Crystal & Space group & System & Theory & Remark & Result & expt. \\
\hline
substitutional N on Ge or Si sites at the Si$_{0.5}$Ge$_{0.5}$/Ge(001) interface & - & 1.55×10¹⁴ per cm² & HSE06 hybrid DFT & another sort of site lies lower; the alloy is an ordered stand-in & segregation energy (from the interior of Ge) -0.50 eV & - \\
Ti2CrN & R-3m & - & DFT (PBEsol) & - & volume 11.9 Å³/atom & - \\
ZnFe$_2$(AsO$_4$)$_2$(OH)$_2$ & P2$_1$/c & - & r2SCAN+U & - & volume 11.1 Å³/atom & volume = 10.94 Å³/atom (diffraction) \\
Ba$_5$As$_3$O & I4/mcm & - & r2SCAN+rVV10 & - & formation energy -1.67 eV/atom & - \\
AgScP$_2$Se$_6$ & P$\bar{3}$1c & (0001) surface, top layer 3 Se, then P & r2SCAN+rVV10 & - & cleavage energy 17.8 meV/Å²; tensile surface stress averaged over directions 0.0 N/m & - \\
Fm-3m MgO(100) on Fm-3m Mg2Si(110) & - & - & r2SCAN+rVV10 & - & work of separation 0.505 J/m²; shortest distance across 2.08 Å; interface dipole -1.32 eV & - \\
AgNpBr$_5$ & C2/c & - & r2SCAN+rVV10 & - & calculated band gap 1.26 eV & - \\
tetragonal sodium niobate & P4/mbm & - & r2SCAN meta-GGA & - & bulk over shear modulus 1.31; longitudinal sound speed 8.05 km/s; transverse sound speed 4.96 km/s; mean sound speed 5.47 km/s; Debye temperature 713 K; minimum lattice thermal conductivity 1.9 W/(m K) & - \\
Mg$_2$ZnF$_6$ & Pnnm & at 600 K & r2SCAN meta-GGA & - & lattice thermal conductivity 3.5 W/(m K); isotopically pure lattice thermal conductivity 3.5 W/(m K); lattice thermal conductivity in 100 nm grains 3.0 W/(m K); lattice thermal diffusivity 1.0 mm²/s; isochoric heat capacity 3.42 MJ/(m³ K); heat capacity weighted anharmonic linewidth percent of frequency 4.9 & - \\
Ca$_2$Ni$_4$SbAs$_3$ & P$\bar{4}$m2 & - & r2SCAN meta-GGA & - & quadrupole coupling size (Sb) 284 MHz; highest NQR line (Sb) 85.3 MHz & - \\
CoAl$_3$O$_6$ & R3 & at 600 K & r2SCAN+U & - & frequency below which heat is carried (50%) 150 cm-1; frequency below which heat is carried (90%) 362 cm-1 & - \\
BaSrMnTe3 & Pnma & - & r2SCAN+rVV10 & - & electron mass (along b) 0.40 m_e; electron mass (along a) 0.96 m_e; electron mass (along c) 1.0 m_e & - \\